DFT results

r2SCAN+U+rVV10 run on MnGeCl₄ (No. 12) finished: electron mass (along b) = 0.45 m_e, electron mass (along c) = 0.58 m_e, electron mass (normal to the bc plane) = 15 m_e
r2SCAN+D3(BJ) run on CuC₂N₃ (No. 63), under uniaxial strain of +2% in the [001] direction, other dimensions fixed (remark: doubtful: it relaxed to a cell whose proportions differ from the given one's by over 8%) finished: calculated band gap = 2.28 eV
r2SCAN+SOC run on ZrGeF₆ (No. 13), p-type transport finished: highest power factor over relaxation time (300 K) = 10 ×10¹⁰ W/(m K² s), highest power factor over relaxation time (600 K) = 16 ×10¹⁰ W/(m K² s), highest power factor over relaxation time (900 K) = 18 ×10¹⁰ W/(m K² s)
SOGGA11 run on FrRb₂VTe₄ (No. 121) finished: hole mass (harmonic mean over directions) = 1.921 m_e
r²SCAN run on Sr3Al2HfO9 (P-3m1) finished: plasma frequency = 1.88 eV, rms Fermi velocity = 2.28 ×10⁵ m/s, resistivity times mean free path = 34.6 ×10⁻¹⁶ Ω m², lowest plasma frequency = 1.61 eV, highest plasma frequency = 2.01 eV, resistivity times mean free path along best axis = 30.9 ×10⁻¹⁶ Ω m²
r²SCAN run on La₆Bi₃PSe₂ (No. 12) finished: mean distance from the Bi site to its 6 nearest neighbours = 3.269 Å
r²SCAN run on scheelite-type PbMoO₄ finished: hole self-trapping energy = 0.22 eV, depth of the self-trapped hole's level = 1.15 eV
r2SCAN+rVV10 run on (111)-oriented ZnCr₂Te₄ surface (No. 227), a half-occupied layer of Cr termination above Zn finished: moment within spheres of topmost atoms (Cr) = 3.82 μB
r2SCAN+rVV10 with HSE06 band edges run on vertical MoSe₂/Mo₀.₇₅W₀.₂₅Te₂ heterostructure of monolayers finished: electron barrier from the lower sheet into the upper = -0.0871 eV
r²SCAN run on Y₃Cu₂Al₉ (No. 71) finished: reflectance (450 nm) = 58 %, reflectance (550 nm) = 60 %, reflectance (633 nm) = 59 %, reflectance (650 nm) = 59 %
r2SCAN+rVV10 run on LaBiO₄ (No. 15) finished: volume = 14.4 Å³/atom
PET-OMat-S (machine-learned potential) run on Zr₂Co₂Au (No. 71) finished: formation energy = -0.39 eV/atom
r2SCAN+rVV10 run on AlB2-type YSi₂(112̄0)/rhombohedral KErS₂(0001) interface (remark: this method failed a lab check: work of separation) finished: work of separation = 0.44 J/m²
r²SCAN run on AcBeZrN3 (P21/m) finished: energy above hull = 0.0 meV/atom, cohesive energy = 6.09 eV/atom, density = 7.47 g/cm³, formation energy with spin-orbit coupling = -1.522 eV/atom
r²SCAN run on CrW₂TeO₁₂ (No. 1) finished: mean Bader basin volume (Cr) = 6.2 Å³, mean Bader basin volume (W) = 9.0 Å³, mean Bader basin volume (Te) = 8.1 Å³, mean Bader basin volume (O) = 13.5 Å³
LDA run on Hf₄C₂AsSe (No. 187), under biaxial strain of -0.75% in the (0001) plane finished: calculated band gap = 0.00 eV
LAK run on FePS₃ (No. 12) finished: volume = 20.8 Å³/atom [experiment: volume = 19.73 Å³/atom (diffraction)]
r²SCAN run on SrCuCrS₃ (No. 11), at 300 kelvin finished: median speed (heat carriers along the worst direction) = 2.1 km/s, median lifetime (heat carriers along the worst direction) = 17 ps
r²SCAN run on CrNiRuRh (No. 47) finished: interband ε2 (0.5 eV) = 84, interband ε2 (0.75 eV) = 58, interband ε2 (1 eV) = 53, interband ε2 (1.25 eV) = 48, interband ε2 (1.5 eV) = 46, interband ε2 (2 eV) = 47
r2SCAN+rVV10 with HSE06 band edges run on anti-Ruddlesden-Popper Ca4Sb2O (I4/mmm), Fe on Ca's site, site 4c at 0 0.5 0 finished: transition level above valence band (0/-1) = 1.23 eV, transition level below conduction band (0/-1) = 0.31 eV
r2SCAN+U shifted to the HSE06 gap run on ZnNiVO(PO₄)₂ (No. 62) finished: refractive index at 589 nm (along a) = 1.86, refractive index at 589 nm (along b) = 1.81, refractive index at 589 nm (along c) = 1.89
r2SCAN+rVV10 shifted to the HSE06 gap run on K₂AgPu₂S₆ (No. 12) finished: calculated onset above band gap = 0.08 eV, onset of direct absorption at 10 per μm = 0.86 eV, direct absorption at 589 nm = 19 per μm, efficiency of an ideal solar cell 0.5 μm thick by direct absorption = 22.1 %
r²SCAN run on Cr₈Ru (No. 139) finished: density of states within about 0.4 eV of the Fermi level = 0.864 states/eV per atom
r2SCAN+rVV10 run on Cs₃BaSr₂Cl₉ (No. 164) finished: field gradient Vzz (Ba) = -8.18 ×10²¹ V/m², field gradient's asymmetry (Ba) = 0.00, quadrupole coupling size (Ba) = 46.7 MHz, highest NQR line (Ba) = 23.4 MHz, field gradient Vzz (Sr) = 0.58 ×10²¹ V/m², field gradient's asymmetry (Sr) = 0.00
r2SCAN+U shifted to the HSE06 gap run on Fe₂Ti₃P₆O₂₄Te (No. 1) finished: refractive index at 589 nm (at 36° from b) = 1.60, refractive index at 589 nm (at 58° from a) = 1.84, refractive index at 589 nm (at 53° from c) = 1.85
r²SCAN run on RuIrS4 (P21/c) finished: bulk modulus = 179 GPa
r2SCAN+SOC run on LaTaO₄ (No. 61), free carriers (electrons) finished: Seebeck coefficient at 300 K (doping 1e+18 per cm³) = -549 μV/K, Seebeck coefficient at 300 K (doping 1e+19 per cm³) = -351 μV/K, Seebeck coefficient at 300 K (doping 1e+20 per cm³) = -154 μV/K, Seebeck coefficient at 300 K (doping 1e+21 per cm³) = -22 μV/K
r2SCAN+rVV10 run on SbNS2F6 (C2/m) finished: field gradient Vzz (Sb) = -1.03 ×10²¹ V/m², field gradient's asymmetry (Sb) = 0.53, quadrupole coupling size (Sb) = 13.5 MHz, highest NQR line (Sb) = 3.87 MHz, field gradient Vzz (N) = -0.61 ×10²¹ V/m², field gradient's asymmetry (N) = 0.14
HSE06+SOC run on Na2PtO2 (Immm), holes finished: Seebeck coefficient at 600 K (doping 1e+18 per cm³) = 844 μV/K, Seebeck coefficient at 600 K (doping 1e+19 per cm³) = 645 μV/K, Seebeck coefficient at 600 K (doping 1e+20 per cm³) = 447 μV/K, Seebeck coefficient at 600 K (doping 1e+21 per cm³) = 249 μV/K
r2SCAN with HSE06 band edges run on ordered Cd₀.₂₅Zn₀.₇₅S (No. 215), interstitial S finished: transition level above valence band (+2/+1) = 0.51 eV, transition level below conduction band (+2/+1) = 2.43 eV, transition level above valence band (+1/0) = 0.68 eV, transition level below conduction band (+1/0) = 2.26 eV
r²SCAN run on Sc₇Zn₃B₁₀ (No. 38) finished: formation energy = -0.73 eV/atom
HSE06 run on CaScF₅ (No. 15) finished: calculated least direct gap = 8.96 eV, calculated band gap with spin-orbit coupling = 8.96 eV